{"formula": "CoRhIrV", "sg": "Pmmm, No. 47", "case": "at p = 4 GPa", "xc": "r2SCAN+rVV10", "DOS within ~0.2 eV of EF [states/eV per atom]": 0.513, "⟨vF⟩ [10⁵ m/s]": 4.562}
{"formula": "CoMnSc", "sg": "Imma, No. 74", "xc": "r2SCAN", "single-crystal elastic constant C44 [GPa]": 47.7, "single-crystal elastic constant C55 [GPa]": 76.8, "single-crystal elastic constant C66 [GPa]": 59.6}
{"formula": "Rh2BaSi2", "sg": "P21/c, No. 14", "xc": "r2SCAN", "single-crystal elastic constant C44 [GPa]": 48.3, "single-crystal elastic constant C55 [GPa]": 58.0, "single-crystal elastic constant C66 [GPa]": 58.0, "single-crystal elastic constant C15 [GPa]": 5.9, "single-crystal elastic constant C25 [GPa]": -6.9, "single-crystal elastic constant C35 [GPa]": 3.3}
{"formula": "Sr4In3Ge", "sg": "Pmm2", "xc": "r2SCAN", "bulk modulus [GPa]": 32}
{"formula": "NaSnBr3", "sg": "P1", "case": "Cm order with 57% unlike pairs", "xc": "LDA", "remark": "doubtful: it includes the strain energy of another functional's geometry", "energy difference ΔE with respect to the Cmc21 ordered configuration [meV/atom]": 1.731}
{"formula": "SnZnF6", "sg": "R-3, No. 148", "xc": "r2SCAN+U, scaled to measurement", "Mn²⁺ emission energy (r2SCAN+U) [eV]": 2.20}
{"formula": "TlH2AsO4", "sg": "Fdd2", "xc": "r2SCAN", "energy above the convex hull [meV/atom]": 0.0, "E_coh [eV per atom]": 3.80, "mass per unit volume [g/cm3]": 5.04, "ΔHf (incl. SOC) [eV per atom]": -1.154}
{"formula": "zinc-blende BP", "sg": "F-43m, No. 216", "xc": "optPBE-vdW", "volume per atom [Å³ per atom]": 11.9, "measured": "volume 11.77 Å³/atom (diffraction)"}
{"formula": "W3Mo3Al2", "sg": "R32", "xc": "r2SCAN", "ε2 at 0.5 eV excluding the intraband (Drude) term": 48, "ε2 at 0.75 eV excluding the intraband (Drude) term": 50, "ε2 at 1 eV excluding the intraband (Drude) term": 41, "ε2 at 1.25 eV excluding the intraband (Drude) term": 45, "ε2 at 1.5 eV excluding the intraband (Drude) term": 36, "ε2 at 2 eV excluding the intraband (Drude) term": 31}
{"formula": "cubic BaF2 (110) deposited on cubic Si (110), coincidence cell 4", "xc": "r2SCAN+rVV10", "work of separation [J m⁻²]": 0.537, "shortest interatomic distance across the interface [Å]": 1.68, "interfacial dipole shift [eV]": -1.81}
{"formula": "InAuSr", "sg": "P-62m, No. 189", "xc": "r2SCAN", "E_form [eV per atom]": -0.72}
{"formula": "Nb5Mo4Pd", "sg": "P4/mmm", "xc": "r2SCAN", "remark": "metallic, and in good metals electrons carry most of the heat", "B/G": 3.37, "longitudinal sound velocity [km/s]": 5.63, "shear wave velocity [km/s]": 2.59, "average sound velocity [km/s]": 2.92, "Debye temperature TD [K]": 340, "lower limit of lattice thermal conductivity [W/m·K]": 0.92}